## CuAu-ordered GaSb0.5As0.5 (No. 115)
r2SCAN+rVV10 shifted to the HSE06 gap results
refractive index at long wavelengths: 3.59
electronic permittivity: 12.9
refractive index at 589 nm: 4.40
birefringence at long wavelengths: 0.033
birefringence at 589 nm: 0.037
onset of direct absorption at 1 per μm: 0.77 eV

## Pd3B (No. 62)
r²SCAN results
plasma frequency: 4.42 eV
rms Fermi velocity: 5.21 ×10⁵ m/s
resistivity times mean free path: 13.8 ×10⁻¹⁶ Ω m²
lowest plasma frequency: 3.60 eV
highest plasma frequency: 4.85 eV
resistivity times mean free path along best axis: 12.0 ×10⁻¹⁶ Ω m²

## Y3Mg2C (Cmmm)
r²SCAN results
site moments (Mg): 0.04 μB
site moments (C): -0.06 μB

## La2CuSiN4 (No. 1)
r²SCAN results
net magnetic moment: 0.01 μB per atom

## PdSnSe3 (No. 11), 2D form, 2 layers
HSE12s results
work function: 5.30 eV

## Y4ZnIn3 (No. 123)
r²SCAN results
shear modulus: 34.9 GPa
Young's modulus: 88.5 GPa
Poisson ratio: 0.27
density: 6.25 g/cm³
hydrostatic bulk modulus: 63.8 GPa
universal anisotropy index: 1.5

## Ba(ClO4)2 (No. 70), free holes
r2SCAN with spin–orbit coupling results
remark: The holes are so heavy that they may hop rather than move in bands, which the calculation assumes
Seebeck coefficient at 600 K (doping 1e+18 per cm³): 842 μV/K
Seebeck coefficient at 600 K (doping 1e+19 per cm³): 643 μV/K
Seebeck coefficient at 600 K (doping 1e+20 per cm³): 445 μV/K
Seebeck coefficient at 600 K (doping 1e+21 per cm³): 246 μV/K

## Dy2O3 (Ia-3), interstitial O
r2SCAN with HSE06 band edges results
zero phonon line (electron capture at charge 0): 3.50 eV
relaxation energy (electron capture at charge 0): 3.75 eV

## Al2O3 (100) [C2/m]/TiAl (001) [P4/mmm] stack
r2SCAN+rVV10 results
remark: an idealized interface; this method failed its lab check
inverse interface capacitance with relaxed ions: -0.3 m²/F
added equivalent oxide thickness with relaxed ions: -0.1 Å

## double perovskite Nd2MgTiO6
HSE results
remark: 4f levels left out
computed band gap: 5.04 eV

## ZnSc2Te4 (Fd-3m)
r2SCAN+rVV10 results
interband ε2 (0.5 eV): 0.84
interband ε2 (0.75 eV): 0.38
interband ε2 (1 eV): 0.53
interband ε2 (1.25 eV): 0.75
interband ε2 (1.5 eV): 1.7
interband ε2 (2 eV): 11

## K3BeH5 (No. 140)
r2SCAN shifted to the HSE06 gap results
refractive index at 589 nm (across c): 1.64
refractive index at 589 nm (along c): 1.65

## Y4InSe3 (No. 166)
r²SCAN results
volume: 25.3 Å³ per atom

## Hf2TaGe6 (No. 21)
GGA-PBEsol results
computed band gap: 0.00 eV

## Ru5Pt (No. 189), neutral Ru vacancy (next to 2 Pt and 10 Ru), 36-atom cell
r²SCAN results
density of states within about 0.4 eV of the Fermi level: 0.919 states/eV per atom

## CaZnO2 (Pna21), at 300 K
r²SCAN results
lattice thermal conductivity: 6.6 W/(m K)
isotopically pure lattice thermal conductivity: 6.7 W/(m K)
lattice thermal conductivity in 100 nm grains: 5.0 W/(m K)
lattice thermal diffusivity: 2.7 mm²/s
isochoric heat capacity: 2.40 MJ/(m³ K)
heat capacity weighted anharmonic linewidth percent of frequency: 2.7

## InSbF6 (No. 12), +2.25% shear strain between [100] and [010]
HSE06+BSE results
binding energy of the lowest direct exciton: 0.955 eV
energy of the lowest bright exciton: 3.926 eV
refractive index at 589 nm with excitons: 1.839

## gamma-Ti3O5 (C2/c)
GFN1-xTB (tight binding) results
volume: 9.5 Å³ per atom
observed: volume = 10.68 Å³/atom (300 K, diffraction)

## YAu8In2 (No. 12)
r²SCAN results
states at the Fermi level per eV per atom of its element (Y 4d): 0.47
states at the Fermi level per eV per atom of its element (Au 5d): 0.072
states at the Fermi level per eV per atom of its element (In 5s): 0.15
states at the Fermi level per eV per atom of its element (In 5p): 0.29

## Ge substituting for Ga at the As-terminated ErAs(001)/GaAs(001) interface, 1.56×10¹⁴ per cm²
HSE results
remark: the Fermi level reaches a band edge; a lone dopant may differ; an idealized interface; the same calculation in r2SCAN failed its lab check on Si and Ge
electron barrier: 0.77 eV
hole barrier: 0.58 eV

## GaAl2PN2 (No. 156)
GGA-PBEsol results
lowest optical phonon at the zone centre (negative if imaginary): 93.07 cm⁻¹

## Yb2Sn2O7 pyrochlore
r²SCAN results
nearest neighbours (Sn–O): 2.05 Å
nearest neighbours (Yb–O): 2.23 Å

## ordered Cd0.5Zn0.5Te (No. 122), substitutional Li on the Zn site
DD-RSH-CAM results
transition level above valence band (+1/0): 0.02 eV
transition level below conduction band (+1/0): 2.29 eV
transition level above valence band (0/-1): 0.05 eV
transition level below conduction band (0/-1): 2.25 eV

## La4AmN5 (No. 79)
r²SCAN results
net magnetic moment: 0.00 μB per atom